Simulation summary

RbCsHOBr (P1), in the CsRbHOCl lattice; DFT-HSE06; computed smallest direct gap 4.908 eV
Au₃Cu₄Ni (I4/mmm); DFT-r2SCAN; states at the Fermi level per eV per atom of its element (Ni 3d) 0.68; states at the Fermi level per eV per atom of its element (Cu 3d) 0.11; states at the Fermi level per eV per atom of its element (Au 5d) 0.059
AlZn₂Mg₈ (Immm); DFT-r2SCAN; elastic constant (C44) 31.6 GPa; elastic constant (C55) 17.8 GPa; elastic constant (C66) 36.8 GPa
GaAuBa₃ (Fmmm); DFT-r2SCAN; plasma frequency 2.63 eV; rms Fermi velocity 3.37 ×10⁵ m/s; resistivity times mean free path 25.8 ×10⁻¹⁶ Ω m²; lowest plasma frequency 1.71 eV; highest plasma frequency 3.39 eV; resistivity times mean free path along best axis 15.9 ×10⁻¹⁶ Ω m²
AlSb(110) [F4̄3m] grown on Cu₂MgSiS₄(010) [Pmn2₁]; r²SCAN+rVV10 with HSE06 band edges; valence offset (film less substrate) 1.04 eV; conduction offset (film less substrate) -0.51 eV
amorphous Al₀.₈Mg₀.₂O₁.₄ on ML MoSe₂; r²SCAN with hybrid band edges (remark: a learned potential made the glass; this method failed its lab check); electron barrier 2.07 eV; hole barrier 3.113 eV
Heusler GaCrFe₂; DFT-r2SCAN; net magnetic moment 0.00 μB per atom [experimental value: saturation moment per atom = 0.65 μB (L2_1)]
AlZnSr₂ (P2₁/m); DFT-r2SCAN; electrons per atom (filled shells, Zn 3d) 10; band centre from the Fermi level (filled shells, Zn 3d) -7.33 eV; electrons per atom (filled shells, Al 3p) 3.6; band centre from the Fermi level (filled shells, Al 3p) -1.40 eV
B₄H glass (density 1.748 g/cm³); r²SCAN+rVV10 (remark: a learned potential made the glass); Young's modulus 159.865 GPa; mean coordination 6.002; mean bond length 1.790 Å; formation energy 0.149 eV/atom; pressure -2.032 GPa
lanthanum ditelluride (C2/m), +1.5% [100] uniaxial strain, lateral dimensions fixed; DFT-PBEsol; energy relative to the unstrained cell 1.471 meV/atom; uniaxial stress, positive in tension 0.866 GPa
YNa₂RbCl₆ (R3); r²SCAN+rVV10 shifted to the HSE06 gap; onset of direct absorption at 1 per μm 6.75 eV; computed onset above band gap 0.01 eV; onset of direct absorption at 10 per μm 6.83 eV; direct absorption at 589 nm 0.00 per μm; efficiency of an ideal solar cell 0.5 μm thick by direct absorption 0.0 %
NpIClF (R3m); r²SCAN+rVV10; other spins edge below the valence band top 0.92 eV; other spins edge above the conduction band bottom 0.79 eV
CoCu₂Sr₂O₂S₂ (I4/mmm); DFT-HSE06; volume 15.7 Å³ per atom [experimental value: volume = 15.68 Å³/atom (diffraction)]
Al₂Ni₉O₁₂ (C2/m), ion: Cu, by: interstitial, directions: 1; a search for hops corrected in HSE06 (with a learned potential, which alone relaxed some or all structures); migration barrier for interstitial Cu along the easiest path, by HSE06 3.82 eV
Ca2ScGaS5 (Cmc21); DFT-r2SCAN; largest longitudinal e 0.54 C/m²; largest longitudinal d 7.9 pC/N; largest shear d 8.0 pC/N; size of hydrostatic d 7.2 pC/N; largest longitudinal g 54.0 mV m/N; largest thickness coupling k2 2.5 %
MgPdIn4 (I4/mcm); DFT-r2SCAN; states at the Fermi level per eV per atom of its element (Pd 4d) 0.15; states at the Fermi level per eV per atom of its element (In 5s) 0.11; states at the Fermi level per eV per atom of its element (In 5p) 0.40